First-principles data

PBEsol predicts that delafossite PdCoO2 (R-3m) (at 7.5 GPa) has a ρ(300 K) of 3.6 μΩ cm. Experiment gives PdCoO2 (R-3m) at ambient pressure a resistivity of 1070 μΩ cm (single crystal, along c, 300 K).
PBEsol gives Y4O (Pm-3m) an average DOS within approximately ±0.4 eV of the Fermi level of 1.118 states/eV per atom.
r²SCAN predicts that ThPtGa (P-62m) has a 6d-projected local density of states at the Fermi level per eV per thorium atom of 0.48, a 5f-projected local density of states at the Fermi level per eV per thorium atom of 0.14, a 5d-projected local density of states at the Fermi level per eV per platinum atom of 0.084, a 4s-projected local density of states at the Fermi level per eV per gallium atom of 0.015 and a 4p-projected local density of states at the Fermi level per eV per gallium atom of 0.20.
SevenNet-l3i5 (machine-learned potential) predicts that La2BiSbO4Te2 (Amm2) has an E_f of -1.94 eV/atom.
r²SCAN predicts that SrNi5Ge2 (Immm, orthorhombic) has an E_f of -0.25 eV/atom.
r²SCAN gives Ca2Ag7Al3 (P2/m, monoclinic) a plasma energy of 5.44 eV, a vF,rms of 7.46 ×10⁵ m/s, a ρ0λ product of 13.6 ×10⁻¹⁶ Ω m², a lowest plasma frequency ωp of 4.33 eV, an ωp,max of 6.20 eV and a best-axis ρλ of 10.8 ×10⁻¹⁶ Ω m².
r²SCAN gives TaNb2Ga2 (P4/mbm, tetragonal) a density of states at the Fermi energy of 0.35 per eV per atom.
r²SCAN predicts that Na3OsH7 (P42/mnm, tetragonal) has a static relative permittivity of 8.6.